With r2SCAN, we obtain for AuFeNb2 (P4/mmm, tetragonal) a reflectivity for light of wavelength 450 nm of 54 %, a reflectivity for light of wavelength 550 nm of 59 %, a reflectivity for light of wavelength 633 nm of 60 % and a reflectivity for light of wavelength 650 nm of 61 %. Calculations on the (114) surface of Bi4Sr8OF2 (I4/mmm, tetragonal) with r2SCAN yield a specific surface energy of 0.56 J m⁻². Calculations on TiMn3Cu2S8 (R-3m, rhombohedral) with r2SCAN yield a DOS at the Fermi level of 0.39 per eV per atom. Calculations on the (101) surface of YBiAs2O8 (I-4m2, tetragonal) (top layer Y, then 2 O, from the bulk band edges) with r2SCAN yield a CBM depth below vacuum of 1.61 eV. With r2SCAN, we obtain for FeNiS4 (P2_1/c, monoclinic) a splitting between the top valence band and the next same-spin band of 0.52 eV. Calculations on Zr4N5 (I4/m, tetragonal) with PBEsol yield an intrinsic (phonon-limited) resistivity along the easy transport direction at 300 K of 47.27 μΩ cm, a ratio of the largest to the smallest principal resistivity of 1.35, a ρph(77 K) from Ziman's resistivity formula of 6.44 μΩ cm, a relative temperature coefficient of the electron-phonon resistivity, d(ln ρ)/dT, at 300 K of 0.425 % per K, an electron mean free time in the Drude model at 300 K of 6.8 fs and a DFT-PBEsol intraband plasma frequency of 3.55 eV. Calculations on Bi2SbGaS6 (R3m, rhombohedral) (under 6 GPa) with LDA yield a V/N of 20.3 Å3/atom. With r2SCAN, we obtain for BaNiZrS3 (Cmcm) an absolute value of eQV_zz/h at the nickel nucleus of 6.71 MHz, a highest-frequency Ni NQR line of 3.74 MHz, an EFG Vzz (Zr) of -4.11 ×10²¹ V/m², a ηQ(Zr) of 0.59, an absolute value of eQV_zz/h at the zirconium nucleus of 17.5 MHz and a highest-frequency Zr NQR line of 4.94 MHz. Calculations on Zn4AgPd3La2 (P-4m2, tetragonal) with r2SCAN yield a mean net atomic charge of La from Bader analysis of 1.58 e, a mean net atomic charge of Pd from Bader analysis of -0.96 e, a mean net atomic charge of Ag from Bader analysis of -0.45 e and a mean net atomic charge of Zn from Bader analysis of 0.04 e. With r2SCAN, we obtain for the (001) surface of Al8Fe3 (C2/c, monoclinic) (top layer Al, then Fe, Al and Al) a work function of 4.14 eV. Calculations on Mo2VCa2Rb3O12 (C2/c, monoclinic) with a fit to the RPA's screening (on r²SCAN's bands) yield a range-separation parameter of 1.29 Å⁻¹. Calculations on the neutral Vac_O defect (next to 2 Al and 2 Zr) in TiZrAl4O10 (Amm2, orthorhombic) (pure-element reservoirs, 48-atom supercell) with r2SCAN yield a formation energy of 6.38 eV. With r²SCAN+D3(BJ), we obtain for ZrOHI (R-3m) a frequency of the lowest Γ-point optical mode (negative values denote imaginary frequencies) of 56.08 cm-1. With r2SCAN, we obtain for Al (aluminum) a V/N of 15.9 Å3/atom. In experiments on it, the volume is 16.41 Å³/atom (diffraction). With DD-RSH-CAM, we obtain for the K_Ba defect in AuBaSF (Cmme, orthorhombic) an ε(0/-) − Ev of 0.05 eV and an Ec − ε(0/-) of 3.09 eV. With HSE12+SOC, we obtain for In8CuAuNi2 (P422, tetragonal) a V/N of 19.7 Å3/atom. With r2SCAN, we obtain for SrAlO4B (Pccn, orthorhombic) a conduction-band density-of-states effective mass of 0.51 m0, an effective conduction band density of states (300 K) of 9.3e+18 cm^-3, a CB1–CB2 separation of 0.46 eV, a hole eff. mass of 8.2 m0, a DOS effective mass m*_DOS (holes) of 13 m0 and a valence band effective density of states Nv at 300 K of 1.1e+21 cm^-3. With r2SCAN, we obtain for MgIr2Al (P4/mmm) a formation enthalpy of -0.77 eV per atom. With r2SCAN, we obtain for AlGaSrS4 (P4/nbm, tetragonal) (T/K = 600) a median heat-carrier MFP of 7.8 nm, a median group velocity vg of the heat carriers of 2.6 km s⁻¹ and a median lifetime of heat-carrying phonons of 2.4 ps. Calculations on AuIrLa3 (P-1, triclinic) with r2SCAN yield a La-5d N(EF) per eV per La atom of 0.81, a La-4f N(EF) per eV per La atom of 0.092, an Ir-5d N(EF) per eV per Ir atom of 0.16 and an Au-5d N(EF) per eV per Au atom of 0.059. Calculations on Ni2B (P-1) with r2SCAN yield a formation enthalpy of -0.20 eV per atom. As measured, Ni2B (tetragonal, I4/mcm) has a formation enthalpy of -63.8 kJ/mol (298 K). With r²SCAN+rVV10, we obtain for SnCa3I2 (Immm, orthorhombic) a CBM effective mass of 0.36 m0. With r2SCAN, we obtain for Al3YGe3 (R-3, rhombohedral) an EFG Vzz (Ge) of 4.60 ×10²¹ V/m², a ηQ(Ge) of 0.79, an absolute value of eQV_zz/h at the germanium nucleus of 21.8 MHz and a highest-frequency Ge NQR line of 3.44 MHz. Calculations on Sc5MgCo4 (P4/mmm) with r2SCAN yield a minimum Sc–Co interatomic distance of 2.66 Å and a Mg–Mg nearest-neighbor distance of 3.16 Å. Calculations on Sr5SSe4 (I4/mmm) with HSE06 yield a calculated bandgap of 3.12 eV. Calculations on AlPd6Ba2As (R-3m, rhombohedral) with r2SCAN yield a B0 of 86 GPa. Calculations on Cu2Ca2NAs (P-6m2, hexagonal) with PET-OMAD-S (machine-learned potential) yield a frequency of the lowest Γ-point optical mode (negative values denote imaginary frequencies) of -165.1 cm-1. With PET-OMat-S+D3(BJ) (machine-learned potential), we obtain for 4H-tin disulfide (P6_3mc, hexagonal) (+2.25% shear deformation between [1-100] and [11-20]) a frequency of the lowest Γ-point optical mode (negative values denote imaginary frequencies) of 26.65 cm-1. Calculations on InPd6O8 (Fm-3m, cubic) with r2SCAN yield a mean Bader basin volume V_Bader of Pd of 19.7 Å3, a mean Bader basin volume V_Bader of In of 11.4 Å3 and a mean Bader basin volume V_Bader of O of 10.3 Å3. With PBEsol, we obtain for Os2As2TeSe (P-1, triclinic) (remark: doubtful) a CBM effective mass of 0.56 m0. With r2SCAN, we obtain for Ir9VNb2 (P4/mmm, tetragonal) a mean net atomic charge of Nb from Bader analysis of 1.67 e, a mean net atomic charge of V from Bader analysis of 1.42 e and a mean net atomic charge of Ir from Bader analysis of -0.53 e. With r2SCAN, we obtain for Cs2NaVO4 (P21/m) a formation enthalpy of -2.38 eV per atom.